Computed values

CuNaTe2 [P21/c]
functional: r²SCAN
calculated band gap: 0.55 eV

B14FeMg [Imma]
functional: r²SCAN
calculated band gap: 0.41 eV

AlBiO3 [C2/m]
functional: sX-LDA
calculated band gap: 3.37 eV

GaNb [Cmcm]
functional: PBEsol+SOC
calculated band gap: 0.00 eV

Ba2BiO6Sc [R-3]
functional: DD-RSH-CAM
calculated band gap: 4.68 eV

α-PbO2-type tin(IV) oxide [Pbcn]
functional: GW (G₀W₀@r2SCAN)
calculated band gap: 3.60 eV
experiment: SnO2 (Pbcn): band gap = 3.74 eV (film, optical transmission)

C3TaTi3 [Cmcm], biaxial ε∥ = -0.8%, (010) plane
functional: HSE
calculated band gap: 0.00 eV

α-divanadium pentoxide, +2.25% shear deformation between [010] and [001]
functional: GLLB-SC
calculated band gap: 3.20 eV
experiment: unstrained V2O5 (Pmmn): band gap = 2.1 eV

Cm(CO3)F [P-62m]
functional: HSE
calculated band gap: 6.49 eV

Cd2F8Si [C2/m]
functional: HSE
calculated band gap: 6.14 eV

Ta3MnRu2 [Cmmm]
functional: r²SCAN
calculated band gap: 0.00 eV

GeTcO4 [P21/c]
functional: HSE
calculated band gap: 2.54 eV

Ge3SeTe2 [Pmmn]
functional: GW (G₀W₀@HSE06)
calculated band gap: 0.59 eV

dilithium oxide [P42/mnm], ε_[100] = -0.75%, uniaxial
functional: HSE12s
calculated band gap: 5.50 eV
experiment: unstrained Li2O (Fm-3m): band gap = 8.0 eV (single crystal)

MgPtZn [Amm2]
functional: r²SCAN
calculated band gap: 0.00 eV

CoTi4 [I4/m], (1 0 0) slab, 7.0 Å slab
functional: HSE
calculated band gap: 0.00 eV

Al2Ca6N [C2/m]
functional: HSE12s
calculated band gap: 0.00 eV

Fe2Si4Zr3 [C2/m]
functional: HSE
calculated band gap: 0.00 eV

B3Nb2 [Imm2]
functional: AM05
calculated band gap: 0.00 eV

Al3BW8 [P422]
functional: GGA-PBEsol
calculated band gap: 0.00 eV

Ni2GaSi [P63/mmc]
functional: vdW-DF2
calculated band gap: 0.00 eV

AlFe2GaMn4 [Pmmm], m/n superlattice, m = 1, n = 1
functional: HSE
calculated band gap: 0.00 eV

Ba2LaO8RuSrZn [Amm2]
functional: HSE
calculated band gap: 2.49 eV

K3Tb3PaS8 [R-3m]
functional: HSE
remark: 4f levels left out
calculated band gap: 1.77 eV

Gd2SiO5 [Pnma]
functional: HSE
calculated band gap: 5.75 eV
experiment: Gd2SiO5 (P21/c): band gap = 5.95 eV

Mn3S4 [Fd-3m]
functional: HSE
calculated band gap: 0.00 eV

CoMoPbRh5 [Pmmm], constrained to the MoCoRh5Ga lattice
functional: HSEsol
calculated band gap: 0.00 eV

Al3FeGa3Hg2 [P-62m]
functional: LDA
calculated band gap: 0.00 eV

PtZnZr [Pnma]
functional: r²SCAN
calculated band gap: 0.00 eV

Co2MgY2 [P4/mbm]
functional: r²SCAN
calculated band gap: 0.00 eV

MgS3SeZn3 [Cm]
functional: GW (G₀W₀@HSE06)
calculated band gap: 3.85 eV

LiO4ScZn2 [I-42m]
functional: evGW@r2SCAN
calculated band gap: 5.44 eV